Computed values

Within PBEsol, Sc2GaF9 (P-3m1) (-3.6% uniaxial strain along [0001]) is found to have a volume of 15 Å³/atom. TiSnO4 (Cmmm) was studied in r2SCAN, where its volume equals 11 Å³/atom. SrB2PtO6 (R-3) (+1% biaxial strain in the (11-20) plane) was studied in r2SCAN, where its volume equals 12 Å³/atom. Al4CuPt3Ca2 (P-4m2) was studied in r2SCAN, where its volume equals 19 Å³/atom. Within PET-MAD-S 1.6 (machine-learned potential), AlB2N3 (I-4m2) is found to have a volume of 7 Å³/atom. Within r2SCAN, Mg2Ba2B2TeO10 (Cmce) is found to have a volume of 12 Å³/atom. Within r2SCAN, GePtO4 (Cmmm) is found to have a volume of 10 Å³/atom. Within rev-vdW-DF2, Ti2Pt2GePb (R3m) is found to have a volume of 20 Å³/atom. ScPb2O3F (P4/nmm) was studied in MS-PBEl, where its volume equals 16 Å³/atom. In experiments on SrAl2O4 (P21) at ambient pressure, the volume is 13.71 Å³/atom (diffraction). Within rigid-ion Morse (force field), SrAl2O4 (Pnma) (at 10 GPa) is found to have a volume of 10 Å³/atom. Al8Co2Y (Pbam) was studied in r2SCAN, where its volume equals 16 Å³/atom. Within r2SCAN, Pr2ReC2 (Pnma) is found to have a volume of 19 Å³/atom. Be12Ta (I4/mmm) was studied in r2SCAN, where its volume equals 9 Å³/atom. Within r2SCAN, Fr3IrF6 (Fm-3m) is found to have a volume of 23 Å³/atom. HgB2C8N8 (P-3m1) (pressurized to 1.5 GPa) was studied in HSE06+D3, where its volume equals 16 Å³/atom. When Bi2Te3 (R-3m) is measured, the volume is 33.95 Å³/atom (diffraction). Within rVV10, Bi2Te3 (C2/m) is found to have a volume of 36 Å³/atom. Within r2SCAN+U, Ti5Fe7O18 (P1) is found to have a volume of 11 Å³/atom. Within AM05, AuNi (R-3m) is found to have a volume of 14 Å³/atom. C13H15BrO3 (P2_1) was studied in r2SCAN+rVV10, where its volume equals 10 Å³/atom. Experiment gives TiK2Si6O15 (P21) a volume of 13.58 Å³/atom (293 K, diffraction). Within r2SCAN, TiK2Si6O15 (P2_1) is found to have a volume of 14 Å³/atom. Ti3Fe8Si (R3m) was studied in r2SCAN, where its volume equals 13 Å³/atom. CoNb (Cmcm) was studied in r2SCAN, where its volume equals 14 Å³/atom. Within r2SCAN+rVV10, Rb5ClF4 (C2/m) is found to have a volume of 24 Å³/atom. InMn8Hf3 (P3m1) was studied in r2SCAN, where its volume equals 16 Å³/atom.